Formula  Space group  System  Method  Remark  Result  expt.
Y3CuGeSe7  P6_3  Cu_{Y} center  r²SCAN with HSE06 band edges  -  transition level ε(−/2−) measured from the VBM 1.10 eV; transition level ε(−/2−) measured down from the CBM 0.96 eV  -
VPO5  P2_1/m  -  r2SCAN meta-GGA  -  mean atomic volume 12.0 Å³ per atom  VPO5 (Pnma): volume = 11.87 Å³/atom (diffraction)
Y4InGaN2  P-6m2  -  DFT (PBEsol)  -  bulk elastic modulus 93 GPa  -
Mg4AgAu3  R-3m  -  r2SCAN meta-GGA  -  bare conduction-electron plasma energy E_p 8.04 eV; minimum unscreened plasma energy over polarizations 7.75 eV; lowest plasmon excitation energy 7.78 eV; plasmonic figure of merit −ε′/ε″ at 633 nm 2.0; absorptance averaged over the solar spectrum in the opaque limit 15 %; visible light transmittance of a 10 nm film 24 %  -
Cs2PbCl5Br  I4mm  -  PET-OMat-S+D3(BJ) (machine-learned potential)  -  lowest Γ-point phonon frequency excluding acoustic modes (imaginary reported as negative) 35.89 cm⁻¹  -
C5F2BrI2N  P2_1/c  -  DD-PBE0+SOC  -  theoretical electronic band gap 4.89 eV  -
cubic Laves phase HfV2  -  -  r²SCANh  -  spin magnetic moment μ_S on the vanadium atom 1.60 μ_B  -
Y3Ir2Zn  P4/mmm  -  r2SCAN meta-GGA  -  mean atomic volume 20.8 Å³ per atom  -
Cs2HgGeTe4  C2/c  -  r²SCAN+rVV10  -  shear modulus 5 GPa; Young modulus 13 GPa  -
TaNb2MoCo2  Fmm2  -  r2SCAN meta-GGA  -  elastic stiffness constant C44 89.3 GPa; elastic stiffness constant C55 83.0 GPa; elastic stiffness constant C66 87.6 GPa  -
YOF  Fddd  holes  r²SCAN + SOC  -  largest ratio of power factor to scattering time at 300 K 25 ×10¹⁰ W/(m K² s); largest ratio of power factor to scattering time at 600 K 39 ×10¹⁰ W/(m K² s); largest ratio of power factor to scattering time at 900 K 40 ×10¹⁰ W/(m K² s)  -
LaSi3N5 (100)  P2_12_12_1  outermost layer La (out of La2Si6), subsurface N (out of 3 N), N, 2 N (out of 3 N), N, LaSi6 (out of La2Si6) and N, from the bulk band edges  r2SCAN meta-GGA  -  surface ionization potential (IP) 4.48 eV  -
Pd5B2  C2/c  -  r2SCAN meta-GGA  -  ρ(300 K) 19.2 uOhm cm  resistivity = 26 μΩ cm (293 K)
perovskite GdVO3  -  -  r²SCAN+U  -  net spin moment 1.00 μ_B/atom  -
Sr3Ga2N4  C2/c  at 300 K  r2SCAN meta-GGA  -  lattice thermal conductivity κ_L in the a direction 4.1 W/m-K; κ_L along b 3.9 W/m-K; lattice thermal conductivity κ_l in the c direction 4.3 W/m-K  -
Pb2ZrTiO6  P4mm  Ti_{Zr} center  r²SCAN with HSE06 band edges  further charges may be stable  no. of unpaired e⁻ (charge +4) 0.00; no. of unpaired e⁻ (charge 0) 0.00; no. of unpaired e⁻ (charge -1) 1  -
ZnNiTiO(PO4)2  Pnma  -  r²SCAN+U  -  3d-projected electron count per Zn site in the occupied bands 10; occupied Zn 3d band center relative to the valence band maximum -5.09 eV; 3d-projected electron count per Ni site in the occupied bands 8.2; occupied Ni 3d band center relative to the valence band maximum -2.14 eV; 3d-projected electron count per Ti site in the occupied bands 1.9; occupied Ti 3d band center relative to the valence band maximum -3.56 eV  -
BeCu2SiTe4  I-4  -  DFT (PBEsol)  -  Debye temperature from elastic constants 268.5 K  -
Ca2PdPtGa4Sn2  Amm2  -  WC  -  density of electronic states g(E) within roughly 0.4 eV on either side of the Fermi level 0.344 states/eV per atom; mixing energy relative to CaPdGa2Sn and CaPtGa2Sn in the I4mm structure 0.125 meV per atom  -
InSn2Bi  Fm-3m  -  r²SCAN+rVV10  -  plasma frequency ω_p 10.00 eV; Fermi-surface rms average of v_F 13.7 ×10⁵ m/s; ρ·λ 7.01 ×10⁻¹⁶ Ω m²  -
MgCrN2  Pna2_1  -  r2SCAN meta-GGA  -  Cr–N nearest-neighbor distance 1.84 Å; Mg–N nearest-neighbor distance 2.07 Å  -
cubic TiW(100) [bcc (100)]/tetragonal MgF2(110), coincidence cell 4  -  -  r²SCAN+rVV10  -  d_min (film–substrate) 2.03 Å; interface dipole potential 0.0104 eV  -
CoNb2O6  C2/m  -  HSE06 hybrid DFT  -  highest Co on-site moment magnitude within atom-centered spheres 2.61 μ_B  -
K2CoF4  C2/m  at 300 K  r²SCAN+U  -  cutoff frequency for 50% of the phonon heat transport 67 cm⁻¹; cutoff frequency for 90% of the phonon heat transport 296 cm⁻¹  -